According to r²SCAN, the cadmium telluride (110)–vanadium disilicide interface has an interface energy of 1.54 J/m2.
At the r²SCAN+SOC level, CaRhF5 (C2/c) (remark: The undoped crystal's own electrons and holes change the coefficient by 10 μV/K or more up to 10¹⁹ per cm³ at 900 K, and the second set's often at heavier doping and lower temperature too. Those values, of which some even have their sign reversed, hang on the gap, and on giving electrons and holes the same relaxation time. r2SCAN usually makes a gap too narrow. HSE06 gives these bands a gap of 3.11 eV; The holes are so heavy that they may hop rather than move in bands, which the calculation assumes) shows a relaxation-time-normalized electrical conductivity of the undoped crystal at 600 K of 0.00013 ×10¹⁸ per Ω m s and a relaxation-time-normalized electrical conductivity of the undoped crystal at 900 K of 0.012 ×10¹⁸ per Ω m s.
According to r²SCAN, P on Ge's site next to Sb on Si's site in zinc-blende SiGe (F-43m) (an ordered alloy) has a (+/0) donor level above the valence band of 0.45 eV.
According to r²SCAN+SOC, NbV2Sn (Ama2) has a Nb orbital magnetic moment (spin quantization axis along c) of -0.006 Bohr magnetons.
At the r²SCAN level, stannous chlorophosphate (Ama2) (remark: signs depend on the cell's orientation) shows an electronic contribution to the Pockels coefficient r23 of 0.11 pm/V, an electronic contribution to the Pockels coefficient r13 of 0.27 pm/V, an electronic contribution to the Pockels coefficient r51 of 0.27 pm/V, an electronic contribution to the Pockels coefficient r33 of 0.37 pm/V and an electronic contribution to the Pockels coefficient r42 of 0.12 pm/V.
At the r²SCAN level, gallium(III) nitride (P4_2/mnm) shows a vL (polycrystal) of 7.228 km s⁻¹, an isotropic aggregate VS of 3.913 km s⁻¹ and a Debye temperature ΘD from the average sound velocity of 568.5 K. In the lab, GaN (P63mc) shows a longitudinal speed of sound of 7.799 km/s (single crystal, average of measured single-crystal elastic constants) and a transverse speed of sound of 4.444 km/s (single crystal, average of measured single-crystal elastic constants). In the lab, GaN (wurtzite, P63mc) shows a Debye temperature of 636 K (0 K, from elastic constants, derived from measured elastic constants).
According to r²SCAN+rVV10, chromium phosphorus tetrasulfide (P-1) (at 300 K) has a 50% quantile of the κL-weighted phonon frequency distribution for a 100 nm grain size of 76 1/cm and a 90% quantile of the κL-weighted phonon frequency distribution for a 100 nm grain size of 215 1/cm.
At the r²SCAN+rVV10 level, C:H glass (50 at.% H, ρ = 1.605 g/cm³) (remark: a learned potential made the glass) shows a pressure P of 4.9 GPa.
According to r²SCAN with HSE06 band edges, Al_Ge in argyrodite (Ag8GeS6) (in the growth that favours it most) has a formation energy at the VBM for charge state +1 of 0.92 eV, a formation energy at the VBM for charge state 0 of 0.87 eV and a formation energy at the VBM for charge state -1 of 0.93 eV.
According to r²SCAN, Zr9In4C6 (R-3m) has an E_f of -0.81 eV/atom.
According to r²SCAN+U shifted to the HSE06 gap, Li2MnSiO4(CO3) (P2_1/m) has a long-wavelength refractive index of 1.85, an ion-clamped dielectric constant of 3.42, a RI at 589 nm of 1.92, a long-wavelength birefringence of 0.146, a double refraction for 589 nm light of 0.184 and a Vd of 17.
At the r²SCAN level, the (112) surface plane of HfAu (P4/mmm) shows an E_surf of 1.61 J/m2.
According to PBEsol, ZrAu2 (Cmmm) has an E_f of -0.59 eV/atom.
At the LDA level, KGaAsH (P3m1) shows a hole eff. mass (directional harmonic avg.) of 0.194 mₑ.
According to r²SCAN, MgTi2Ir3 (P4/mmm) has a shear modulus of elasticity of 96.3 GPa, a Young's modulus of elasticity of 246 GPa, a Poisson's ratio σ of 0.28, a ρ of 12.9 g/cm^3, a bulk modulus B of 182 GPa and a universal anisotropy index A^U of 0.29.
At the r²SCAN level, Ta5Ru6Rh (Immm) shows a ratio of absorption cross-section to particle volume for a small sphere suspended in water at wavelengths of 400 to 700 nm of 6.4 μm²/μm³ and a ratio of absorption cross-section to particle volume for a small sphere suspended in water at wavelengths of 700 to 1350 nm of 3.2 μm²/μm³.